With PBE0, we obtain for monoclinic BeCuGaSe3 (Cc) (+1% biaxial strain in the (001) plane) a computed band gap of 2.7 eV.

Calculations on orthorhombic BaCuScS3 (Cmcm) with DD-r2SCANH with spin-orbit coupling yield a computed band gap of 2.0 eV. In the lab, it shows an optical gap of 2.06 eV (at an unstated temperature, by diffuse reflectance, on a powder).

With HSE, we obtain for orthorhombic indium(II) chloride (Pnna) a computed band gap of 3.4 eV.

Calculations on diamond (carbon) (on the r2SCAN structure) with G0W0@HSE06 yield a computed band gap of 6.0 eV. As measured, C (Fd-3m) has a band gap of 5.45 eV (diamond).

With HSE, we obtain for ZnPt(CN)4 (P42/mcm) a computed band gap of 5.5 eV.

Calculations on BaMg3Se4 (Pm-3m) with r²SCAN yield a computed band gap of 1.3 eV.

Calculations on SnGe7 (P-43m) with HSE (remark: without spin-orbit coupling) yield a computed band gap of 0.1 eV. In experiments on SnGe7 (alloy, Fd-3m), the band gap is 0.46 eV (film, 295 K, photoluminescence peak).

Calculations on tetragonal TaWSi4 (P4/nmm) with HSE yield a computed band gap of 0.0 eV.

With PBEsol+DMFT, we obtain for the (100) tetragonal SmCoSb2 surface (P4/nmm) (4.3 Å film) (remark: 4f levels left out) a computed band gap of 0.0 eV.

Calculations on rhombohedral Sc2ZnTiO6 (R-3) with GGA-PBEsol yield a computed band gap of 3.0 eV.

Calculations on hexagonal ScAlGe (P-62m) with OFR2 yield a computed band gap of 0.0 eV.

Calculations on MgCu2SnSeTe3 (Cm) with r2SCAN50 yield a computed band gap of 3.1 eV.

With HSE, we obtain for Ag2HgGeSe3S (Cm) a computed band gap of 0.8 eV.

With r²SCAN, we obtain for hexagonal PrPtSb (P6_3mc) (remark: 4f levels left out) a computed band gap of 0.0 eV.

Calculations on alpha-beryllia (+2% biaxial strain in the (10-10) plane, other dimensions held) with DFT-LDA yield a computed band gap of 7.1 eV. Experiment gives unstrained BeO (P63mc) a band gap of 10.5 eV.

With HSE, we obtain for monoclinic LuInI6 (C2) a computed band gap of 2.4 eV.